Task: estimate the PBE result for MnS3 in P6_3/mcm.
Answer: magnetic moment 0.00 μB per atom

Q: What does r2SCAN+U give for Fe2O3 in Cmc2_1?
A: The calculated least direct gap is 2.29 eV.
Experimentally, Fe2O3 (corundum, R-3c) has a smallest direct gap of 2.58 eV (photoelectrochemical spectral response).

Task: estimate the vdW-DF3-opt2 result for AgAu3O4 in P-1.
Answer: density 10.85 g/cm³ and energy above competing phases 18 meV/atom

Task: estimate the r2SCAN+rVV10 result for GaBP2 in P3m1 (at 6 GPa).
Answer: volume 14.9 Å³ per atom

Q: What does HSE06 give for B2C2O7 in R32?
A: The calculated band gap is 6.68 eV.

Q: What does PBEsol+DMFT at 600 K, paramagnetic give for Al3CrO6 in R3 (double counting: following, kelvin: 600)?
A: The paramagnet's largest lasting local moment along one axis by DMFT is 2.9 μB and the largest instantaneous local moment along one axis by DMFT is 3.08 μB.

Q: What does r2SCAN+U give for KFeO3 in P6_3/mmc?
A: The density is 3.41 g/cm³ and the energy above competing phases is 133 meV/atom.

Q: What does PET-OMAD-S (machine-learned potential) give for BaSr3O4 in Pm-3m?
A: The shear modulus (Hill average) is 50.16 GPa, the Young's modulus (Hill average) is 125.6 GPa, the highest zone-centre vibration of the computed cell is 300.8 cm⁻¹, the energy of mixing from SrO and BaO in the Fm-3m structure is 43.80 meV/atom, the Poisson's ratio (Hill average) is 0.252 and the longitudinal speed of sound in a polycrystal is 5.313 km/s.

Task: estimate the SevenNet-0 (machine-learned potential) result for antifluorite Na2Se (biaxially strained by +1% in the (001) plane).
Answer: energy relative to the unstrained cell 0.769 meV/atom and mean in-plane stress, positive in tension 0.447 GPa

Q: What does PBEsol give for Hf2ZrC2N in P3m1?
A: The density of states within about 0.2 eV of the Fermi level is 0.166 states/eV per atom, the shear modulus (Hill average) is 195.1 GPa, the Young's modulus (Hill average) is 466.1 GPa, the elastic constant C11 is 510.4 GPa, the elastic constant C12 is 122.7 GPa and the elastic constant C13 is 133.7 GPa.

Task: estimate the r2SCAN result for W5Nb3 in R32.
Answer: lowest optical phonon at the zone centre (negative if imaginary) 107.6 cm⁻¹

Task: estimate the r2SCAN result for Ba2MnTiO6 in R-3m.
Answer: volume 13.0 Å³ per atom

Q: What does r2SCAN give for Ti2WO6 in P4_2/mnm?
A: The density is 6.48 g/cm³, the energy above competing phases is 61 meV/atom and the cohesive energy is 6.68 eV/atom.

Task: estimate the rev-vdW-DF2 result for TlGeCl3 in R3c.
Answer: formation energy -1.04 eV per atom

Task: estimate the r2SCAN+U result for Ba2FeRuO6 in R-3m.
Answer: magnetic moment 0.00 μB per atom

Task: estimate the PBEsol result for perovskite KTaO3 (remark: doubtful).
Answer: static dielectric constant 227.6
When it is measured, the static permittivity is 4000 (cubic perovskite, ceramic, 10 K, LCR meter dielectric spectroscopy).